First-principles data

1. Na2YbCdSb2 (Pmc21): r2SCAN + SOC (remark: The undoped crystal's own electrons and holes change the coefficient by 10 μV/K or more up to 10²¹ per cm³ at 300 K, up to 10²¹ at 600 K and up to 10²¹ at 900 K, and the second set's often at heavier doping and lower temperature too. Those values, of which some even have their sign reversed, hang on the overlap, and on giving electrons and holes the same relaxation time. r2SCAN can close a real gap. HSE06 gives these bands a gap of 0.68 eV; The holes are so heavy that they may hop rather than move in bands, which the calculation assumes) undoped a-axis Seebeck coefficient at 300 K -131 uV/K, undoped a-axis Seebeck coefficient at 600 K -119 uV/K, undoped a-axis Seebeck coefficient at 900 K -115 uV/K, intrinsic Seebeck coefficient along the b axis at 300 K -112 uV/K, intrinsic Seebeck coefficient along the b axis at 600 K -115 uV/K, intrinsic Seebeck coefficient along the b axis at 900 K -118 uV/K
2. Na2Sc(CO3)(PO4) (P21/m, monoclinic): r²SCAN electric field gradient V_zz at Na -1.01 ×10²¹ V/m², asymmetry parameter of the electric field gradient at Na 0.58, unsigned quadrupole coupling constant (QCC) of Na 2.55 MHz, maximum sodium nuclear quadrupole resonance (NQR) frequency 1.35 MHz, electric field gradient V_zz at Sc 1.70 ×10²¹ V/m², asymmetry parameter of the electric field gradient at Sc 0.60
3. ordered Cd0.25Zn0.75Se (P-43m, cubic), V_Se defect: DD-RSH-CAM charge-state transition level (2+/0) referenced to the VBM 1.63 eV, charge-state transition level (2+/0) under the CBM 1.07 eV
4. BaAgVTe3(010) surface (P21/m, monoclinic), 8.5 Å film: MS1 (remark: doubtful: it includes the strain energy of another functional's geometry) surface energy γ 0.40 J/m²
5. Na2C6O4Br2·4H2O (P-1): r2SCAN + SOC intrinsic conductivity per unit relaxation time (σ/τ) at T = 900 K 0.00053 ×10¹⁸ per Ω m s
6. C6H14AgClN2O4 (P21/m): r2SCAN+rVV10 shifted to the HSE06 gap direct absorption edge (α = 1 μm⁻¹) 6.29 eV, calculated absorption onset relative to the band gap 0.26 eV, direct absorption edge (α = 10 μm⁻¹) 7.26 eV, absorption coefficient at 589 nm from direct transitions 0.00 per μm, limiting efficiency of a 0.5-micrometre-thick solar cell based on the direct absorption spectrum 0.0 %
7. La3Ni2PtSn3 (P-62m, hexagonal): r²SCAN worst-axis ρ_0λ 84.3 ×10⁻¹⁶ Ω m²
8. CaLaN (P3m1, trigonal): r2SCAN+rVV10 worst-axis ρ_0λ 39.1 ×10⁻¹⁶ Ω m²
9. delafossite AgNiO2(10-11) surface (R-3m, rhombohedral), Ag-terminated, with O beneath: r²SCAN work function Φ 4.77 eV
10. TiPtSi (F-43m, cubic): r2SCAN + SOC (remark: The undoped crystal's own electrons and holes change the coefficient by 10 μV/K or more up to 10¹⁹ per cm³ at 900 K, and the second set's often at heavier doping and lower temperature too. Those values hang on the gap, and on giving electrons and holes the same relaxation time. HSE06 gives these bands a gap of 1.55 eV) S_undoped(600 K) with DOS scattering -634 uV/K, S_undoped(900 K) with DOS scattering -424 uV/K
11. NbRhPb (F-43m, cubic): HSE06 calculated min. direct gap 1.653 eV
12. BiP3O9 (P21/c, monoclinic), at 300 K: r²SCAN frequency below which phonons contribute 50% of κ_L in 100 nm grains 50 1/cm, frequency below which phonons contribute 90% of κ_L in 100 nm grains 319 1/cm
13. GaAlB2Sb4 (Cm, monoclinic): AM05 average volume per atom 23.3 A^3/atom
14. BaAu3Ga2 (P6/mmm, hexagonal): OFR2 DOS within ~0.4 eV of E_F 0.438 states/eV per atom
15. Pd3RhTe2 (Ibam): r²SCAN number of 4d electrons per palladium atom in filled states 9.3, centroid of the occupied Pd 4d PDOS (E_F = 0) -2.78 eV, number of 4d electrons per rhodium atom in filled states 8.4, centroid of the occupied Rh 4d PDOS (E_F = 0) -2.72 eV, number of 5s electrons per tellurium atom in filled states 1.8, centroid of the occupied Te 5s PDOS (E_F = 0) -12.57 eV
16. MgHf2Zn2 (P4/mbm, tetragonal): r²SCAN reflectance at 450 nm 53 %, reflectance at 550 nm 59 %, reflectance at 633 nm 60 %, reflectance at 650 nm 60 %
17. Ag7S2BrCl2 (Imm2): r²SCAN c-axis hole effective mass 0.60 m_e, m_h* along a 2.7 m_e
18. Hf–Si–O glass (16.7 at.% Hf, 16.7 at.% Si and 66.7 at.% O), Sn_Si defect, mean over sites: HSE06 (remark: this method missed its lab check; a learned potential made the glass) E_t − E_V, vertical transition -2 → -1 1.60 eV, vertical charge transition level below the CBM, charge -2 to -1 4.34 eV
19. La2Zr2O7 (C2/m, monoclinic): PBEsol average volume per atom 17.9 A^3/atom [measured: La2Zr2O7 (Fd-3m): volume 14.35 Å³/atom (diffraction)]
20. LaBe3P3 (Pnma): r²SCAN compression modulus 89 GPa
21. In2SnO5 (Cmcm), Mg on In's site, in the growth that favours it most: r2SCAN with HSE06 band edges defect formation enthalpy with the Fermi energy at midgap 1.37 eV
22. MgSn(PO4)2 (C2/m, monoclinic), at 600 K: r²SCAN lattice contribution to the thermal conductivity parallel to a 4.1 W/(m·K), lattice thermal conductivity κ_l in the b direction 5.1 W/(m·K), c-axis lattice thermal conductivity 2.8 W/(m·K)
23. K4La3NpSe8 (R-3m, rhombohedral): r2SCAN+rVV10 energy above the hull (EAH) 1 meV per atom, cohesive energy 4.71 eV per atom, theoretical density 4.76 g/cm3, SOC-corrected formation energy -1.990 eV per atom
24. LiBa2Si3 (Fddd): r2SCAN + SOC (remark: The undoped crystal's own electrons and holes change the coefficient by 10 μV/K or more up to 10¹⁹ per cm³ at 300 K, up to 10²⁰ at 600 K and up to 10²¹ at 900 K, and the second set's often at heavier doping and lower temperature too. Those values, of which some even have their sign reversed, hang on the gap, and on giving electrons and holes the same relaxation time. r2SCAN usually makes a gap too narrow. HSE06 gives these bands a gap of 0.34 eV) intrinsic Seebeck coefficient at 300 K -252 uV/K, intrinsic Seebeck coefficient at 600 K -108 uV/K, intrinsic Seebeck coefficient at 900 K -70 uV/K
25. CaCuMgVSe4 (Cmc21): r²SCAN E_form -1.20 eV per atom
26. C6H6Li2O6 (C2/m): r2SCAN+rVV10 energy above the hull (EAH) 170 meV per atom, cohesive energy 4.96 eV per atom, theoretical density 1.79 g/cm3
27. hexagonal boron nitride (0001) covered by hexagonal chromium antimonide (10-11), lattice match 2: r2SCAN+rVV10 (remark: this method failed a lab check: work of separation) work per unit area to separate the interface into two free surfaces 0.510 J/m²
28. ordered MgS0.5Te0.5 (R3m, rhombohedral): PBEsol lowest zone-center optical phonon frequency (negative if imaginary) 26.16 1/cm
29. Cd2Ge2AsP3 (C2, monoclinic), electrons: r2SCAN + SOC thermoelectric power at 600 K and a carrier density of 1e+18 cm⁻³ -283 uV/K, thermoelectric power at 600 K and a carrier density of 1e+19 cm⁻³ -133 uV/K, thermoelectric power at 600 K and a carrier density of 1e+20 cm⁻³ -129 uV/K
30. TlMnBr6 (C2/m, monoclinic): r2SCAN+U+rVV10 magnitude of the Mn spin magnetic moment with spin-orbit coupling 4.00 μ_B
31. TiRuO4 (P21/c): r2SCAN+U total magnetic moment per atom 0.00 μ_B/atom
32. Y2AgSe (Cmcm), (110) surface, 3.9 Å film: HSE06 (remark: doubtful: it includes the strain energy of another functional's geometry) surface energy γ 1.11 J/m²